Calculated properties

According to HSE06+BSE, cubic strontium dioxide (SrO2) (Pa-3) has a lowest direct exciton binding energy of 2.503 eV, a spectral position of the lowest-energy bright exciton of 2.768 eV and an index of refraction n at a wavelength of 589 nm accounting for electron-hole attraction of 1.833.
According to r²SCAN, triclinic TlCdInI5Br (P1) has a V/N of 41.3 Å³/atom.
According to r2SCAN+rVV10 with HSE06 band edges, O on F's site in C8H4F3N (P21/c) (site 4e at 0.44 0.51 0.36, in equilibrium with the phases into which the crystal would decompose) has a formation energy in the +1 charge state with the Fermi level at the valence band maximum of 1.92 eV, a formation energy in the 0 charge state with the Fermi level at the valence band maximum of 2.12 eV and a formation energy in the -1 charge state with the Fermi level at the valence band maximum of 3.98 eV.
According to r2SCAN with hybrid band edges, the a-La0.8Ga0.2O1.5/GaN heterojunction (remark: a learned potential made the glass) has a ΔEv (barrier for holes) of 0.431 eV.
At the r²SCAN level, orthorhombic ErIrGe2 (erbium iridium germanide) (Immm) shows an Er 5d orbital occupancy per atom of 2.1, an erbium 5d band centre (filled states only, Fermi level at zero) of -3.03 eV, an Ir 5d orbital occupancy per atom of 8.1, an iridium 5d band centre (filled states only, Fermi level at zero) of -3.25 eV, a Ge 4s orbital occupancy per atom of 1.4 and a germanium 4s band centre (filled states only, Fermi level at zero) of -9.16 eV.
At the HSE level, triclinic FeTi4(PO4)6 (P-1) shows a theoretical Eg^dir of 3.01 eV.
At the r²SCAN level, the (100) surface plane of Th3P4-type trizirconium tetranitride (terminated by a half-occupied layer of Zr, with 2 N beneath) shows a surface relaxation Δz of the outer Zr atoms (relative to the slab center, outward positive) of -0.16 Å.
According to r²SCAN, Ti5CuSb3 (P63/mcm) has a B0 of 129 GPa.
At the r²SCAN level, TaMoGe2Si2 (Amm2) (remark: without LO-TO splitting) shows a maximum zone-center phonon frequency (no LO-TO splitting) of 348 cm^-1.
At the r²SCAN level, the (101) surface plane of tetragonal intermetallic Mg4CuGa (I422) (terminated by a half-occupied layer of Mg, with Mg and Cu beneath) shows an electron work function of 3.66 eV.
At the r²SCAN level, Sb2(SO4)3 (P21/c) shows an O 2p orbital occupancy per atom of 4.9 and a DOS-weighted average of E − E_VBM over occupied O 2p states of -3.24 eV.
According to an optimally tuned hybrid (PBE-based), cubic CuSc5S8 (copper scandium sulfide) (F-43m) has an optimally tuned αSR of 26.1 % and a Wannier spread Ω of the orbital used for tuning of 0.72 Å².
When SbSI (Pnma) is measured, the optical gap is 1.95 eV (paraelectric, 300 K, optical absorption edge). According to B3LYP, paraelectric antimony sulphoiodide (remark: it relaxed far from the starting structure) has a theoretical bandgap energy of 2.85 eV.
At the r2SCAN+SOC level, orthorhombic TaNb7P8 (tantalum niobium phosphide) (Cmm2) shows a heat of formation of -1.10 eV per atom.
According to r²SCAN, orthorhombic YMgScS4 (yttrium magnesium scandium sulfide) (Imma) has an electron DOS effective mass of 0.58 m_0, a Nc at 300 K of 1.1e+19 per cm³, a gap to the next-higher conduction band of 0.21 eV, an effective mass of a hole (m*h) of 1.2 m_0, a hole density-of-states effective mass of 1.9 m_0 and a hole effective density of states (Nv) at 300 K of 6.5e+19 per cm³.
At the r2SCAN with HSE06's shift level, amorphous Ge14Sb9Te71Se6 (remark: a learned potential made the glass) shows an optical constant n at 1550 nm of 4.503.
At the r²SCAN level, rhombohedral CrTiN2 (chromium titanium nitride) (R-3m) shows a R(450 nm) of 34 %, a R(550 nm) of 30 %, a R(633 nm) of 39 % and a R(650 nm) of 41 %.
Experimentally, BaMnF4 (Cmc21) has a = 4.237, b = 15.17, c = 6.021 Å (296 K, diffraction, on the paper's own axes). According to vdW-DF3-opt2, orthorhombic barium manganese tetrafluoride (BaMnF4) (Cmc21) has a lattice parameter a of 4.250 Å, a length of lattice vector b of 14.993 Å and a c of 5.923 Å.
At the HSE level, BaYAgTe3 (P21/m) shows an ion-clamped dielectric constant of 7.13, a refractive index n of 2.67, an optical anisotropy Δn of 0.178, a sub-gap reflectivity R of 0.207 and an αe of 31.9 Å³ per formula unit.
According to r2SCAN+rVV10 with HSE06 band edges, As on Se's site in 1T-SnSe2 (P-3m1) has a photoluminescence linewidth at 300 K for recombination of a valence-band hole with the defect in charge state -1 of 0.26 eV.
According to r2SCAN+rVV10, trigonal TaV2Se2S4 (P3m1) has an ωp of 1.47 eV, an rms Fermi velocity ⟨v_F²⟩^(1/2) of 2.87 ×10⁵ m/s, an interconnect figure of merit ρλ of 68.4 ×10⁻¹⁶ Ω m², a plasma frequency along the direction where it is lowest of 0.18 eV, a highest plasma frequency ωp in any direction of 1.79 eV and a ρλ along the most favorable axis of 45.8 ×10⁻¹⁶ Ω m².
According to a hydrogen-like model (on r2SCAN+rVV10's band mass), Sn on Ag's site in Ag2CdSnSe3S (Cm) (remark: a hydrogen-like estimate) has a DD-RSH-CAM donor ionization energy of 0.01 eV.
According to r2SCAN with HSE06 band edges, copper-site vanadium in cubic Y3Cu3Sb4 (yttrium copper antimonide) (I-43d) (growth conditions most conducive to defect formation) has a formation energy in the 0 charge state with the Fermi level at the valence band maximum of 2.39 eV, a formation energy in the -1 charge state with the Fermi level at the valence band maximum of 2.58 eV and a formation energy in the -2 charge state with the Fermi level at the valence band maximum of 3.72 eV.
At the r²SCAN level, the (110) surface plane of tetragonal intermetallic CoPd4Al5 (P4/mmm) (8.5 Å thick layer) shows an electronic DOS in a window of about ±0.2 eV centered on the Fermi energy of 0.364 states/eV per atom, a spin polarization P close to the Fermi level of 3.37 % and a max. atomic spin moment ms of 1.351 μ_B.
According to r2SCAN+rVV10, AgSb2TeSe3 (R-3m) has a lightness in the CIE L*a*b* color space of 74, a CIELAB red-green coordinate a* of 0.00, a b* (CIELAB color) of -4 and a C* value in CIELAB color space of 4.
At the r2SCAN+rVV10 level, monoclinic AuGeSe3 (C2/m) shows a Ge-site Vzz of -1.79 ×10²¹ V/m², an EFG asymmetry parameter η at the Ge site of 0.00, a Ge quadrupolar coupling magnitude of 8.49 MHz and a max. NQR freq. (Ge) of 1.42 MHz.
Experimentally, LiTaO3 (R3c) has a smallest direct gap of 4.9 eV (298 K) and a band gap of 4.8 eV (powder, UV-vis diffuse reflectance). At the HSE level, triclinic lithium metatantalate (LiTaO3) (P-1) shows a theoretical Eg^dir of 5.98 eV, a theoretical band gap including spin-orbit coupling of 5.90 eV and a theoretical minimum direct band gap with spin-orbit coupling of 5.96 eV.
According to r2SCAN with HSE06 band edges, antisite nitrogen on the silicon sublattice in orthorhombic BaSi6ON8 (Imm2) (8e site (0.2, 0.34, 0.97)) (remark: further charges may be stable) has a trap level Et − Ev (0/-) of 1.67 eV, a trap depth Ec − Et (0/-) of 3.96 eV, a trap level Et − Ev (-/2-) of 2.96 eV, a trap depth Ec − Et (-/2-) of 2.66 eV, a trap level Et − Ev (2-/3-) of 4.04 eV and a trap depth Ec − Et (2-/3-) of 1.58 eV.
At the r²SCAN level, Cu4InSb (F-43m) shows a density of states at the Fermi energy including spin-orbit interaction of 0.33 per eV per atom.
At the r2SCAN+rVV10 level, orthorhombic Sb3Te (Cmcm) shows a calculated density of 6.68 g/cm^3.
At the PET-OMAD-S+D3(BJ) (machine-learned potential) level, monoclinic ZrTeS4 (C2/m) shows a lowest optical-branch frequency at the BZ center (negative for an imaginary mode) of 59.31 cm^-1.
According to r2SCAN+rVV10, Co2PtTe6 (P-31m) has a stiffness coefficient c11 of 134 GPa, a stiffness coefficient c12 of 61.9 GPa, a stiffness coefficient c13 of 32.3 GPa, a stiffness coefficient c33 of 54.0 GPa, a stiffness coefficient c44 of 21.5 GPa and a stiffness coefficient c15 of 10.7 GPa.